We ran HSE06 on CaYAl3O7 (P21) and found that its calculated minimum vertical gap between the valence and conduction bands is 6.15 eV and its bandgap calculated with spin–orbit coupling (SOC) is 5.98 eV.

When Ba₂Zn₂P₂O₁₁Te (No. 14) is calculated with r²SCAN, the bulk modulus is 54 GPa.

When ZrNbGa (I4/mmm) is calculated with r²SCAN, the cell volume per atom is 18.9 Å^3/atom.

We ran r²SCAN on Zn₂Rb₃F₈ (No. 166) and found that its magnetization M is 0.08 μB/atom.

We ran r²SCAN + SOC on MnFe2Co (I4/mmm) and found that its mL(Co) with spins along the c direction is 0.061 μ_B and its Co orbital moment for magnetization along the a axis is 0.058 μ_B.

When Sc₄NiC₂Bi (No. 187) is calculated with r²SCAN, the Vzz(Ni) is 7.96 ×10²¹ V/m², the asymmetry parameter η of the Ni EFG tensor is 0.00, the unsigned quadrupole coupling constant (QCC) of Ni is 31.2 MHz, the highest Ni NQR frequency is 15.6 MHz, the Vzz(C) is 0.73 ×10²¹ V/m² and the asymmetry parameter η of the C EFG tensor is 0.00.

We ran r²SCAN+rVV10 with HSE06 band edges on cubic AcH₂ (111) on top of orthorhombic BaCu₂S₂ (101) (remark: this method failed a lab check: a barrier's change between two metals on one substrate) and found that its Schottky barrier height for electrons is 0.256 eV and its Schottky barrier height for holes is 1.78 eV.

When InScRb₂Te₄ (No. 121) is calculated with r²SCAN+rVV10, the cell volume per atom is 35.9 Å^3/atom.

Measurements on unstrained NbLaBa2O6 (C2/m) find a volume of 15.61 Å³/atom (300 K, diffraction). When NbLaBa₂O₆ (No. 12) (-1.5% [010] uniaxial strain) is calculated with HSE06, the cell volume per atom is 15.9 Å^3/atom.

When C₁₃H₁₈N₄O₂ (No. 2) is calculated with r²SCAN+rVV10 shifted to the HSE06 gap, the index of refraction at 12° to the b-axis for a wavelength of 589 nm is 1.57, the n(589 nm) nearly ⊥ ab is 1.73 and the n(589 nm) at 26° from the a axis is 1.89.

We ran r²SCAN + SOC on AlCuTe₂ (No. 6) (remark: The undoped crystal's own electrons and holes change the coefficient by 10 μV/K or more up to 10¹⁸ per cm³ at 900 K, and the second set's often at heavier doping and lower temperature too. Those values hang on the gap, and on giving electrons and holes the same relaxation time. r2SCAN usually makes a gap too narrow. HSE06 gives these bands a gap of 1.30 eV) and found that its intrinsic conductivity per unit relaxation time (σ/τ) along the best-conducting principal axis at T = 600 K is 0.00059 ×10¹⁸ per Ω m s, its intrinsic conductivity per unit relaxation time (σ/τ) along the best-conducting principal axis at T = 900 K is 0.026 ×10¹⁸ per Ω m s, its undoped conductivity-to-relaxation-time ratio in the second most conductive principal direction at 600 K is 0.00041 ×10¹⁸ per Ω m s, its undoped conductivity-to-relaxation-time ratio in the second most conductive principal direction at 900 K is 0.019 ×10¹⁸ per Ω m s, its undoped σ/τ along the least conducting axis at 600 K is 0.00027 ×10¹⁸ per Ω m s and its undoped σ/τ along the least conducting axis at 900 K is 0.012 ×10¹⁸ per Ω m s.

When InAgSiSe₄ (No. 82) is calculated with r²SCAN+rVV10, the pressure derivative of the band gap is 36.3 meV/GPa, the calculated dE_g/d ln V is -1.39 eV, the calculated logarithmic volume derivative of the minimum direct bandgap is -0.38 eV and the bulk modulus under hydrostatic loading is 38.3 GPa.

When NiHf₆Sb₂ (No. 189) is calculated with r²SCAN, the shear modulus G is 77.8 GPa, the modulus of elasticity is 195 GPa, the ν is 0.26, the D_calc is 12.4 g/cm^3, the bulk modulus under hydrostatic loading is 133 GPa and the universal anisotropy index A^U is 0.13.

We ran r²SCAN+rVV10 on C₂₆H₃₆N₄O₆ (No. 2) and found that its per-atom electron population of the occupied C(2p) states is 2.8, its carbon 2p band centre (filled states only, valence band top at zero) is -4.31 eV, its per-atom electron population of the occupied H(1s) states is 0.7, its hydrogen 1s band centre (filled states only, valence band top at zero) is -4.68 eV, its per-atom electron population of the occupied O(2p) states is 4.7 and its oxygen 2p band centre (filled states only, valence band top at zero) is -2.83 eV.

When GaTi₅BaN₂ (No. 2) is calculated with r²SCAN, the D_calc is 4.82 g/cm^3, the decomposition energy (negative if stable) is 127 meV/atom and the cohesion energy is 5.22 eV/atom.

We ran HSE06 on the (110) surface plane of Cu₇Ni₃ (No. 12) (10.2 Å slab) and found that its DOS within ~0.2 eV of EF is 0.299 states/eV per atom.

We ran r²SCAN+rVV10 on Cs2NaNdI6 (Fm-3m) and found that its formation enthalpy is -1.68 eV/atom.

We ran r²SCAN on Ca4RhIn (P-1) and found that its formation enthalpy is -0.42 eV/atom.

When Li₂Se₂AsPS₂ (No. 6) is calculated with PBEsol, the cell volume per atom is 19.2 Å^3/atom.

We ran r²SCAN+rVV10 shifted to the HSE06 gap on C10H8CdClN3S (P-1) and found that its n(589 nm) at 29° from the a axis is 1.72, its principal index of refraction at λ = 589 nm with vibration direction 19° from c is 1.98 and its index of refraction at 45° to the b-axis for a wavelength of 589 nm is 2.15.

When Co₇Nb₂ (No. 69) is calculated with r²SCAN, the cell volume per atom is 12.2 Å^3/atom.

When InTi (No. 123) is calculated with LDA, the DOS within ~0.2 eV of EF is 0.862 states/eV per atom, the avg. Fermi velocity vF is 3.488 10⁵ m/s, the polarization-averaged intraband plasma energy is 4.118 eV, the in-plane Drude plasma frequency is 4.427 eV, the c-axis Drude plasma frequency is 3.417 eV and the directionally averaged resistivity–mean free path product is 11.65 10⁻¹⁶ Ω m².

We ran r²SCAN on Zn₃Pd₂Mn (No. 123) and found that its cell volume per atom is 14.1 Å^3/atom.

When the (001) surface of TiTa2W4 (C2/m) (7.1 Å film) is calculated with r²SCAN, the DOS within ~0.2 eV of EF is 0.913 states/eV per atom.

When Al₃Ag₄ (No. 71) (-1% (001) biaxial strain) is calculated with PBEsol, the DOS within ~0.2 eV of EF is 0.253 states/eV per atom, the ΔE vs. the undeformed cell is 1.338 meV/atom and the average in-plane normal stress (+ tensile, − compressive) is -1.507 GPa.

When CuAuCs₂Te₂ (No. 12) is calculated with PBEsol, the lowest ω_opt(Γ) (< 0 if imaginary) is 14.09 1/cm.

We ran r²SCAN on HoRhIn5 (P4/mmm) and found that its partial DOS of Ho 5d states at EF per eV and Ho atom is 0.39, its partial DOS of Rh 4d states at EF per eV and Rh atom is 0.33, its partial DOS of In 5s states at EF per eV and In atom is 0.044 and its partial DOS of In 5p states at EF per eV and In atom is 0.20.

When a random alloy of ZnGeP₁.₅As₀.₅ (No. 122) is calculated with r²SCAN, the cell volume per atom is 20.5 Å^3/atom.

When a film of cubic LiBr (100) on tetragonal Cu₂ZnGeS₄ (001) is calculated with r²SCAN+rVV10 with HSE06 band edges, the VBM of LiBr relative to Cu₂ZnGeS₄ is -2.12 eV and the CBM of LiBr relative to Cu₂ZnGeS₄ is 2.36 eV.

We ran AM05 on SrZrGe2O7 (C2) and found that its mean clamped-ion dielectric constant is 3.632 and its static refractive index n(0) averaged over directions is 1.906.

When a sheet of InSbO₃ (No. 148) (layer count 2) is calculated with rev-vdW-DF2, the cleavage energy Ecl is 0.21 J/m^2.

When NbHfC (No. 31) is calculated with r²SCAN (remark: metallic, and in good metals electrons carry most of the heat), the electronic thermal conductivity at 300 K from the Wiedemann–Franz law (PBEsol) is 26 W/m·K, the Pugh's ductility index (B/G) is 1.91, the longitudinal sound velocity is 5.84 km/s, the transverse speed of sound is 3.24 km/s, the mean acoustic wave velocity is 3.61 km/s, the characteristic Debye temperature Θ is 434 K and the minimum phonon thermal conductivity is 1.1 W/m·K.